GGA-PBEsol run on CaSiSnZn2 (I-4m2) finished: frequency of the lowest Γ-point optical mode (negative values denote imaginary frequencies) = 21.27 cm-1
r2SCAN+rVV10 run on BiCd2Cl8Na (P2/m) finished: hull distance = 22 meV per atom, cohesive energy Ec = 2.86 eV atom⁻¹, density = 3.97 g/cm^3, formation energy E_f calculated with spin–orbit coupling (SOC) = -1.423 eV atom⁻¹
HSE06 hybrid DFT run on hexagonal lanthana (P-3m1), Zr–N defect pair (Zr_La–N_O) (remark: the host may rearrange around N_O–Zr_La(+5); N_O–Zr_La(+5) may not be converged) finished: (+5/+3) level relative to the valence band maximum = 1.61 eV, (+5/+3) level's depth below the conduction band minimum = 3.69 eV
r2SCAN meta-GGA run on Ag2AuMg4 (R-3m) finished: density of states at the Fermi energy including spin-orbit interaction = 0.25 per eV per atom
GGA-PBEsol run on HfNi2Si2 (I4/mmm), -1.5% uniaxial strain along [100] finished: density of states within about 0.2 eV of the Fermi energy = 0.540 states/eV per atom, elastic strain energy = 1.616 meV per atom, stress along the uniaxial loading direction (positive for tension) = -2.564 GPa
r2SCAN+rVV10 shifted to the HSE06 gap run on CaSSeSn (Pmm2) finished: refractive index n along [100] at λ = 589 nm = 3.49, refractive index for 589 nm light polarised parallel to the b-axis = 4.13, refractive index at 589 nm for light polarized along c = 3.34
MACE-MPA-0 (machine-learned potential) run on Ba2ClGaO3 (P4/nmm) finished: frequency of the lowest Γ-point optical mode (negative values denote imaginary frequencies) = 42.30 cm-1
r2SCAN+rVV10 with HSE06 band edges run on V(110) (Im-3m) on top of AlInAs2(100) (P-4m2) [zincblende (110)] (remark: this method failed a lab check: a barrier's change between two metals on one substrate) finished: electron barrier height = 0.26 eV, hole barrier height = 1.13 eV
r2SCAN meta-GGA run on AsRuSb (Pmn2_1), on the lattice of NiSbAs finished: frequency of the lowest Γ-point optical mode (negative values denote imaginary frequencies) = 70.40 cm-1
r2SCAN+rVV10 run on Y2MnFeCl2 (P3m1) finished: calculated energy band gap = 0.00 eV
r2SCAN meta-GGA run on matlockite-type strontium chlorofluoride (P4/nmm) finished: hull distance = 0.0 meV per atom, cohesive energy Ec = 4.93 eV atom⁻¹, density = 3.97 g/cm^3
r2SCAN meta-GGA run on SZO (SrZrO3) (Cmcm), (001)-oriented surface, Sr2O2-terminated, with O beneath, from the bulk band edges finished: E_vac − E_VBM = 4.30 eV
GGA-PBEsol run on Ga2In (Fd-3m), Pb-on-In substitution, 1 in 8 (remark: doubtful) finished: density of states within about 0.4 eV of the Fermi energy = 0.474 states/eV per atom
r2SCAN meta-GGA run on HfIn2 (P4/mmm) finished: density of states within about 0.2 eV of the Fermi energy = 0.626 states/eV per atom, Fermi velocity averaged over the Fermi surface = 5.733 10⁵ m/s, ħω_p (directional average) = 5.265 eV, ħω_p,ab = 5.556 eV, c-axis Drude plasma frequency = 4.629 eV, ρ × λ (directional average) = 11.77 10⁻¹⁶ Ω m²
r2SCAN+U run on Co2F8Fe (Fmm2) finished: Néel point = 216 K, magnetic ordering temperature in the mean-field approximation = 316 K, paramagnetic Curie–Weiss temperature = -337 K, bandwidth of spin-wave excitations = 47 meV, highest magnon speed = 16 km/s, magnon velocity (minimum) = 10 km/s
r2SCAN meta-GGA run on Pt3Sb (Cmmm) finished: Re εr at 633 nm wavelength = 11, imaginary dielectric function ε2(633 nm) = 32
HSE06 hybrid DFT run on GaLa3 (P4/mmm) (remark: doubtful: it relaxed to a cell whose proportions differ from the given one's by over 8%; without LO-TO splitting) finished: highest optical phonon frequency at Γ = 126 cm-1
r2SCAN+rVV10 run on Bi3LaSe6 (P2_1/m) finished: ΔEf = -0.89 eV atom⁻¹
r2SCAN meta-GGA run on F12Na3Zn4 (Im-3) finished: Re εr at 633 nm wavelength = 1.1, imaginary dielectric function ε2(633 nm) = 0.60
r2SCAN+rVV10 with HSE06 band edges run on PbZrO3(100) (Pbam) on HfO2(111) (P2_1/c) finished: valence band offset of PbZrO3 with respect to HfO2 = 2.33 eV, conduction band offset of PbZrO3 with respect to HfO2 = 0.20 eV
r2SCAN meta-GGA run on AsCa2Te (C2/m) finished: mean atomic volume = 30.4 Å³/atom
DFT-LDA run on 1T-tantalum disulfide, +2.4% biaxial strain in the (0001) plane (remark: without LO-TO splitting) finished: highest optical phonon frequency at Γ = 367 cm-1 [experiment: unstrained TaS2 (2H, P63/mmc): highest zone-centre phonon 404 cm⁻¹ (single crystal, 300 K, Raman spectroscopy)]
r2SCAN meta-GGA run on InMg2Sc7Se2Te14Ti (R3m), interstitial Cu atom (remark: in a cell of 27 atoms) finished: volume change on inserting one Cu atom = -1.3 Å^3
r2SCAN+SOC run on Ag2CdSiS4 (I-42m), electrons finished: Seebeck coefficient (1e+18 cm⁻³ doping, 300 K) = -300 uV/K, Seebeck coefficient (1e+19 cm⁻³ doping, 300 K) = -126 uV/K, Seebeck coefficient (1e+20 cm⁻³ doping, 300 K) = -34 uV/K